HSE06+D3 gives Bi2SeSF2 (P4/nmm) a calculated least direct gap of 2.06 eV, a density of 8.74 g/cm³ and an energy above competing phases of 29 meV/atom.

r2SCAN predicts that Ba3Si2B6O16 (P-1) has an energy above competing phases of -18 meV/atom.

r2SCAN+rVV10 gives Tl2TeCl6 (R-3) a highest vibration at Γ, without the longitudinal shift of 299 cm⁻¹, a strongest Raman line between 120 and 400 cm⁻¹ of 136 cm⁻¹, a scattering efficiency of the strongest Raman line between 120 and 400 cm⁻¹ of 1456.8 10⁻⁹ per cm and steradian, a scattering efficiency of all the Raman lines between 120 and 400 cm⁻¹, longitudinal ones aside of 3404.9 10⁻⁹ per cm and steradian and a share of the strongest Raman line between 120 and 400 cm⁻¹ in the spectrum's area of 43 %.

PBEsol gives BeZn2S3 (P3m1) ((10-10) in-plane biaxial strain of +3%) a lowest optical phonon at the zone centre (negative if imaginary) of 69.09 cm⁻¹, a mean lattice thermal conductivity at 300 K of 15.45 W/(m K), a lattice thermal conductivity across the c axis at 300 K of 16.30 W/(m K), a lattice thermal conductivity along the c axis at 300 K of 13.75 W/(m K) and a mean lattice thermal conductivity at 300 K with a single isotope of each element of 16.25 W/(m K).

r2SCAN gives RbCuF4 (I4/mcm) (spin polarization neglected) a calculated least direct gap of 2.11 eV.

PET-OMAD-S (machine-learned potential) predicts that TiAgIr2 (P4/mmm) (on the lattice of TiAgAl2) has a lowest optical phonon at the zone centre (negative if imaginary) of 44.50 cm⁻¹.

DD-r2SCANH gives BeV2O6 (C2) an excess of the least direct gap over the band gap by DD-r2SCANH of 0.12 eV.

PET-MAD, anharmonic (SCPH), on a structure that the potential relaxed and DFT didn't predicts that SrBiO2I (Cmcm) (temperature: 300) has a lowest static frequency in the superlattice at 300 K by SCPH in a learned potential of 17 cm⁻¹, a static frequency of the softest mode that doubles the cell at 300 K by SCPH in a learned potential of 27 cm⁻¹, a static frequency of the lowest optical mode at Γ, if it's polar, at 300 K by SCPH in a learned potential of 52 cm⁻¹, an anharmonicity σ at 300 K by SCPH in a learned potential of 0.23, a vibrational free energy at 300 K by SCPH in a learned potential of -17.1 meV per atom and a temperature from which it is stable by SCPH in a learned potential of 0.0 K.

the Bethe-Salpeter equation (on r2SCAN's bands) predicts that K2HfSe3 (C2/m) (gap: G0W0) has a binding energy of the lowest singlet exciton by the Bethe-Salpeter equation of 0.462 eV, a separation of the first bright exciton from the lowest singlet of 16 meV, a separation of the lowest singlet from the first that isn't dark of 16 meV, a total oscillator strength of the first bright exciton of 1.32 per nm³ and a best-polarised oscillator strength of the first bright exciton of 4.0 per nm³.

r2SCAN predicts that CsAgTe2 (P4/nmm) has a density of 5.66 g/cm³, an energy above competing phases of 32 meV/atom, a cohesive energy of 2.63 eV/atom and a states at Fermi level of 0.44 per eV per atom.

PBEsol predicts that ZrPtP (P-6m2) has a volume of 17 Å³/atom.

PET-MAD-S 1.6 (machine-learned potential) predicts that HfTi2CN2 (P3m1) has a lowest optical phonon at the zone centre (negative if imaginary) of 138.1 cm⁻¹.

r2SCAN+rVV10 gives PbCu2SnTe3 (Pnma) a lowest optical vibration of -14 cm⁻¹ and a highest vibration at Γ, with the longitudinal shift of 231 cm⁻¹.

LDA predicts that Rb2LiGdCl6 (Fm-3m) has a depth of absorption at 30.4 nm by TDDFT of 72.3 nm, a depth of absorption at 58.4 nm by TDDFT of 9.5 nm, a reflectance at 30.4 nm by TDDFT of 0.46 %, a reflectance at 58.4 nm by TDDFT of 9.9 % and a depth of absorption at 30.4 nm over that at 58.4 nm of 7.6.

PBEsol predicts that SrIn (Pm-3m) has a net moment of 0.0 μB/atom.

r2SCAN predicts that MgSbSe2I (C2/m) has an electronic permittivity by r2SCAN of 8.08.

HSE06 predicts that LaBiTe3 (C2/m) has a calculated band gap of 1.1 eV.

PBE predicts that CrMo3 (Fm-3m) (remark: doubtful: it includes the strain energy of another functional's geometry) has an energy of mixing from Cr and Mo in the Im-3m structure of 55.60 meV/atom.

PET-OMAD, anharmonic (SCPH) (on a structure that the potential relaxed and DFT didn't) gives hexagonal LiZnSb (P63mc) (temperature: 300) a lowest static frequency in the superlattice at 300 K by SCPH in a learned potential of 19 cm⁻¹, a static frequency of the softest mode that doubles the cell at 300 K by SCPH in a learned potential of 19 cm⁻¹, an anharmonicity σ at 300 K by SCPH in a learned potential of 0.31, a vibrational free energy at 300 K by SCPH in a learned potential of -30.7 meV per atom and a temperature from which it is stable by SCPH in a learned potential of 0.0 K.

an optimally tuned hybrid (PBE-based) gives Ge2SiC3 (Cmc21) a tuned share of exact exchange at short range of 23.1 % and a spread of the Wannier function that it's tuned on of 2.46 Å².

HSE06 gives rock-salt BaS (Fm-3m) (+1% biaxial strain in the (001) plane, other dimensions held) a calculated smallest direct gap of 3.252 eV. In experiments on unstrained BaS (NaCl structure, Fm-3m), the smallest direct gap is 3.94 eV (2 K, at X).

r2SCAN+U predicts that Ba3Y2Fe3O12 (P1) has a density of 5.76 g/cm³ and an energy above competing phases of 65 meV/atom.

PBE gives HgS (P63/mmc) (remark: doubtful: it includes the strain energy of another functional's geometry) an energy relative to the zinc blende structure of 257.8 meV/atom.

r2SCAN gives Ag2Se (Cmce) a volume of 21 Å³/atom. Experiment gives Ag2Se (P212121) a volume of 19.86 Å³/atom (290 K, diffraction).

r2SCAN gives Sr2HgS3 (C2/m) a net moment of 0.0 μB/atom.

r2SCAN+U gives paraelectric hexagonal MnScO3 (remark: the magnetic order is undecided) a largest atomic moment of 3.21 μB and a magnetisation of 0.00 T. Experiment gives MnScO3 (hexagonal YMnO3 type, P63cm) an ordered moment of 4 μB (for Mn, approximate, neutron diffraction).

r2SCAN gives monoclinic Ag2Mo2O7 (P21/c) a density of 5.82 g/cm³, an energy above competing phases of -2 meV/atom and a cohesive energy of 4.95 eV/atom.

PBE gives AlB2-type ZrB2 (P6/mmm) (-0.8% biaxial strain in the (11-20) plane) a volume of 10 Å³/atom. As measured, unstrained ZrB2 (P6/mmm) has a volume of 10.18 Å³/atom (diffraction).

MACE-MPA-0 (machine-learned potential) predicts that HfVNbN3 (I4mm) (remark: not the ground state) has a lowest optical phonon at the zone centre (negative if imaginary) of 98.37 cm⁻¹.

r2SCAN+U predicts that trirutile LiV2F6 has an energy of formation of -3.2 eV/atom.

r2SCAN gives LiZrPt2 (Fm-3m) a share of sunlight that a flat surface absorbs of 32 %, a plasmonic quality −ε1/ε2 at 633 nm of 0.78, a reflectance at 633 nm of 60 %, a transmittance of daylight through a film 10 nm thick of 48 %, a contrast of the reflectance between polarisations at 633 nm of 0 points and a ratio of the second-greatest to the greatest of the three principal plasma energies of 1.

r2SCAN predicts that Sr2ScRuO6 (I4/m) has a calculated least direct gap of 1.08 eV.